DFT results

* Mg2GaSi in Amm2, orthorhombic: DFT (r2SCAN) volume 19.2 Å³/atom
* Ni5Al3Ge2 in Cmcm: DFT (r2SCAN) volume 12.7 Å³/atom
* Sr2Ca3Bi2O2 in P-4m2: SCAN volume 26.1 Å³/atom
* Ti2FeSi2 in C2/m, monoclinic: r2SCAN+rVV10 volume 13.9 Å³/atom
* AgZnVO4 in I-4, +1.6% biaxial strain in the (100) plane: r2SCAN+rVV10 volume 15.1 Å³/atom
* In2AlP3 in C2/m, +2.25% biaxial strain in the (001) plane: SCAN+rVV10 volume 19.7 Å³/atom
* Pd2TaGa in P4/mmm: DFT (r2SCAN) volume 15.2 Å³/atom
* In2NbVO8 in C2/m, monoclinic, (2,2) superlattice: PET-OMAD-S (machine-learned potential) volume 14.2 Å³/atom
* CdSO4 in I-4: DFT-PBEsol volume 17.7 Å³/atom; vs observed: CdSO4 (Pmn21): volume = 12.12 Å³/atom (diffraction)
* ZrCrCo in Amm2: DFT (r2SCAN) volume 15.2 Å³/atom
* TiCr2 in Fd-3m, at 8 GPa: PET-OMAD-S (machine-learned potential) volume 12.5 Å³/atom; vs observed: TiCr2 (P63/mmc) at ambient pressure: volume = 14.05 Å³/atom (diffraction)
* C14H13NO6 in P-1, triclinic: r2SCAN+rVV10 volume 8.8 Å³/atom
* Ni2Sn in P63/mmc: DFT (r2SCAN) volume 13.7 Å³/atom
* CaMn3Ge in I4/mmm, tetragonal: DFT (r2SCAN) volume 19.0 Å³/atom
* Fe3Cr12S20 in P-1, triclinic: DFT (r2SCAN) volume 16.9 Å³/atom
* La2SnO2 in I4/mmm: DFT (r2SCAN) volume 23.9 Å³/atom